DFT results

Yb2TcH6 (Fm-3m)
functional: r2SCAN
1s-projected electron count per H site in the occupied bands: 1.1
DOS-weighted average of E − EF over occupied H 1s states: -4.59 eV

ZnBeSe2 (Cm)
functional: r2SCAN
C44: 37.9 GPa
C55: 45.8 GPa
C66: 34.1 GPa
C15: 13.3 GPa
C25: -5.2 GPa
C35: -3.7 GPa

AlB2-type ZrB2 (P6/mmm)
functional: BEEF-vdW
bulk modulus K: 240 GPa
experimental value: bulk modulus = 218 GPa

CoPd2ZrO6 (P2/m)
functional: r2SCAN+U
remark: the magnetic order is undecided
magnetic moment per atom: 0.30 μB/atom

Tl2BaPuBr8 (P2/m)
functional: r2SCAN+rVV10 shifted to the HSE06 gap
long-wavelength refractive index: 2.21
clamped-ion dielectric permittivity ε(∞): 4.88
n at 589 nm: 2.04
Δn(λ → ∞): 0.252
double refraction for 589 nm light: 0.288
E_onset (direct absorption, α = 1/μm): 1.15 eV

Cs2(O3)2(O2)Cl2 (Cmmm)
functional: r2SCAN
remark: the magnetic order is undecided
largest atom-resolved magnetic moment: 0.57 μ_B
net magnetization: 0.08 T
energetic preference for ferromagnetism over the lowest-lying alternative ordering: 0.0 meV per magnetic atom

Ag3Ge5P6 (I-43m)
functional: r2SCAN
average volume per atom: 19.9 Å³/atom
experimental value: volume = 19.64 Å³/atom (diffraction)

La6CoPtIn2 (P-1)
functional: r2SCAN
resistivity × MFP, worst axis: 46.0 ×10⁻¹⁶ Ω m²

LiMnIO6 (P312)
functional: r2SCAN
Li-site Vzz: -0.016 ×10²¹ V/m²
(Vxx − Vyy)/Vzz at the Li site: 0.02
Li NQCC (absolute value): 0.015 MHz
highest nuclear quadrupole resonance frequency of lithium: 0.008 MHz
Mn-site Vzz: 0.99 ×10²¹ V/m²
(Vxx − Vyy)/Vzz at the Mn site: 0.02

Y2PSe (R-3m)
functional: r2SCAN
ΔHf: -2.05 eV/atom

Cr2As (P-62m)
functional: r2SCAN
d ln M/d ln V: 1.00
K: 87.1 GPa

Ge5F12 (P21/c)
functional: r2SCAN+rVV10
root-mean-square displacement of Ge along one axis at 0 K: 0.049 angstrom
root-mean-square displacement of F along one axis at 0 K: 0.071 angstrom

BaCmCl5 (C2/c)
functional: r2SCAN+rVV10
5p-projected electron count per Ba site in the occupied bands: 6.0
centre of gravity of the occupied Ba 5p states with respect to the top of the valence band: -11.18 eV
Cm 6d orbital occupancy per atom: 1.7
Cm 5f orbital occupancy per atom: 7.1
centroid of the occupied Cm 5f PDOS (VBM set to zero): -1.62 eV
3p-projected electron count per Cl site in the occupied bands: 5.5

Sc3Cu3Zn8 (Immm)
functional: r2SCAN
Im ε_inter at ħω = 3 eV: 8.5
Im ε_inter at ħω = 5 eV: 8.4

fluorite-type SrCl2 (Fm-3m), electrons
functional: r2SCAN + spin-orbit coupling
Seebeck coefficient S at T = 600 K and doping concentration 1e+18 cm⁻³: -651 μV K⁻¹
Seebeck coefficient S at T = 600 K and doping concentration 1e+19 cm⁻³: -453 μV K⁻¹
Seebeck coefficient S at T = 600 K and doping concentration 1e+20 cm⁻³: -260 μV K⁻¹
Seebeck coefficient S at T = 600 K and doping concentration 1e+21 cm⁻³: -96 μV K⁻¹

Mg6In2O (P4/mmm)
functional: r2SCAN+rVV10
ΔHf: -0.65 eV/atom

NaLi2TlCl6 (R3)
functional: HSE06
calculated band-gap energy: 3.55 eV

CdAl4As4Se (R3m)
functional: r2SCAN
remark: signs depend on the cell's orientation
r33^el: -2.29 pm/V
r22^el: 1.48 pm/V
r51^el: 1.10 pm/V
r13^el: 1.14 pm/V

LiNiSi4O10 (P2/c)
functional: r2SCAN+U
Li-site Vzz: 0.05 ×10²¹ V/m²
(Vxx − Vyy)/Vzz at the Li site: 0.87
Li NQCC (absolute value): 0.048 MHz
highest nuclear quadrupole resonance frequency of lithium: 0.027 MHz
Ni-site Vzz: -3.65 ×10²¹ V/m²
(Vxx − Vyy)/Vzz at the Ni site: 0.75

C8H16Cl2S2Se (C2/c)
functional: r2SCAN+rVV10 shifted to the HSE06 gap
n at 589 nm along the indicatrix axis 10° from the crystallographic c axis: 1.79
n (E ∥ b, λ = 589 nm): 2.11
index of refraction at 31° to the a-axis for a wavelength of 589 nm: 2.19

LaCo4Ge4 (I4/m)
functional: r2SCAN
largest sphere-integrated spin magnetic moment: 1.02 μ_B
total energy of the lowest non-AM ordering minus that of the lowest AM ordering: -120 meV per magnetic atom

Ag3Au (I4/mmm)
functional: r2SCAN
Fermi-level density of states: 0.25 per eV per atom

CaGa4Al2 (Cmcm)
functional: r2SCAN
average volume per atom: 19.9 Å³/atom

Ra2SrCaBr8 (C2/m)
functional: HISS
average volume per atom: 36.2 Å³/atom